First-principles data

r²SCAN gives EuIn2Pd [Cmcm] (remark: metallic, and in good metals electrons carry most of the heat) a κe at room temperature (Wiedemann–Franz, PBEsol) of 37 W m-1 K-1, a K/G of 2.30, a longitudinal sound velocity vL of 3.41 km/s, a transverse sound velocity of 1.79 km/s, a Debye-averaged speed of sound of 2.00 km/s, a Debye temperature of 207 K and a κph,min of 0.47 W m-1 K-1. r2SCAN+rVV10 gives Ca8SSb5 [I-4] a ρλ product along the least favorable axis of 52.6 ×10⁻¹⁶ Ω m². GGA-PBEsol gives N substituting for O (site 1 of 4) in Gd3SbO7 [Cmcm] (1 in 28) (remark: doubtful) a net spin magnetic moment per cell of 83 μB and a highest spin magnetic moment among all atomic sites of 6.864 μB. HSE06 with spin–orbit coupling gives holes in Ba3S8V2 [R-3m] a peak thermoelectric power factor per relaxation time at room temperature for a thermopower magnitude of 100 μV/K or more of 7.0 ×10¹⁰ W/(m K² s). rVV10 gives a neutral Te-on-Ge antisite (site 2 of 3) in Ge3Sb2Se2Te4 [Cm] (33-atom cell, from the pure elements) (remark: doubtful: it relaxed to a cell whose proportions differ from the given one's by over 8%) a defect formation energy of 0.85 eV. r²SCAN gives Al7Ta [Fm-3m] a N_5d(EF) of Ta in states/(eV·Ta atom) of 1.38 and a N_3p(EF) of Al in states/(eV·Al atom) of 0.27. r2SCAN+U with the gap of VASP's G0W0 from r2SCAN, with independent particles gives O6Sc3V [R-3] (gap: G0W0, wavelength: 193, period: 100, width: 30, height: 150) a n (film, λ = 193 nm) of 2.91 and a k (film, λ = 193 nm) of 0.51. HSE gives Cl3CsMg [P63/mmc] a computed direct band gap of 6.80 eV and a computed Eg (with SOC) of 6.80 eV. In experiments on it, the band gap is 8.5 eV.